Simulation summary

Task: estimate the DFT-HSE06 result for post-perovskite CaSnO3.
Answer: calculated band gap 4.33 eV
In the lab, CaSnO3 (Pnma) shows an optical gap of 4.44 eV (at an unstated temperature).

Task: estimate the DFT-HSE06 result for LaMg2H7 (P41212).
Answer: calculated band gap 3.44 eV

Q: What does DFT-PBEsol give for Ti3NiTe6 (R-3)?
A: The calculated band gap is 0.00 eV.

Q: What does DFT-HSE06 give for Ba4GeP4 (P-43n)?
A: The calculated band gap is 1.67 eV.

Task: estimate the DFT-HSE06 result for Cd4MgS4Se (R3m).
Answer: calculated band gap 1.84 eV

Task: estimate the DFT-HSE06 result for K2BiAuCl6 (P1).
Answer: calculated band gap 4.25 eV

Q: What does DFT-HSE06 give for Sr2Pt3Sb4 (P-4m2)?
A: The calculated band gap is 0.00 eV.

Q: What does DFT-PBEsol give for Fe5Al6 (Immm) (+1% biaxial strain in the (010) plane, other dimensions held)?
A: The calculated band gap is 0.00 eV.

Q: What does DFT-HSE06 give for Cs5KH6 (C2/m)?
A: The calculated band gap is 3.28 eV.

Task: estimate the mTASK result for Cs4ZnP2 (R-3m) (+1.6% biaxial strain in the (0001) plane, other dimensions held).
Answer: calculated band gap 3.29 eV

Task: estimate the DD-r²SCANH result for LaNdO2(O2) (Cm) (remark: 4f levels left out).
Answer: calculated band gap 6.33 eV

Task: estimate the r²SCAN+D3(BJ) result for LuPd3Au (P-1).
Answer: calculated band gap 0.00 eV

Task: estimate the DFT-HSE06 result for the (101) surface of LaNi4Si2 (I4/mcm) (10.3 Å film).
Answer: calculated band gap 0.00 eV

Q: What does GW (G0W0 from r²SCAN) give for HfTiF6 (R-3m)?
A: The calculated band gap is 3.09 eV.

Task: estimate the N12-SX result for RbPtO6I (P312) (+0.8% biaxial strain in the (11-20) plane).
Answer: calculated band gap 3.87 eV

Task: estimate the DFT-HSE06 result for Si4Se3S (Pmn21).
Answer: calculated band gap 0.53 eV

Task: estimate the DFT-PBEsol result for Ba2SrRuS6 (R-3).
Answer: calculated band gap 0.00 eV

Q: What does DFT-HSE06 give for MgAg2SnSe4 (I-42m) (-1.5% biaxial strain in the (110) plane)?
A: The calculated band gap is 1.04 eV.

Task: estimate the DFT-HSE06 result for Cr8Al3B (P422).
Answer: calculated band gap 0.00 eV

Task: estimate the DFT-HSE06 result for Al2PuCl8 (C2/c).
Answer: calculated band gap 2.40 eV

Task: estimate the DFT-r2SCAN result for FeTa3O6F6 (P-1).
Answer: calculated band gap 1.63 eV

Task: estimate the HSEsol result for PtPd3 (P-6m2).
Answer: calculated band gap 0.00 eV

Q: What does DFT-HSE06 give for LaNiRuSn2 (I-4m2)?
A: The calculated band gap is 0.00 eV.

Q: What does DFT-r2SCAN give for SrAuZn2Ga (Imm2)?
A: The calculated band gap is 0.00 eV.

Task: estimate the PBEsol+D3(BJ) result for KCdAs (P4/nmm).
Answer: calculated band gap 0.31 eV

Q: What does r²SCAN+rVV10 give for K8Bi2Se (Immm)?
A: The calculated band gap is 0.55 eV.

Task: estimate the DFT-HSE06 result for half-Heusler LaPtBi.
Answer: calculated band gap 0.00 eV

Task: estimate the DFT-HSE06 result for the random-alloy phase of BaSrO (Ba content 36.9%) (Fm-3m).
Answer: calculated band gap 4.01 eV

Q: What does HSEsol give for PbSi2 (P2/m) (on the lattice of SnSi2)?
A: The calculated band gap is 0.00 eV.

Task: estimate the DFT-HSE06 result for BePbZn2S4 (I-42m) (on the lattice of BeHgZn2S4).
Answer: calculated band gap 1.26 eV

Task: estimate the DFT-r2SCAN result for Y5Bi2O6F9 (Cm).
Answer: calculated band gap 3.98 eV

Q: What does DFT-HSE06 give for Ga3PSe3 (Pmn21)?
A: The calculated band gap is 1.66 eV.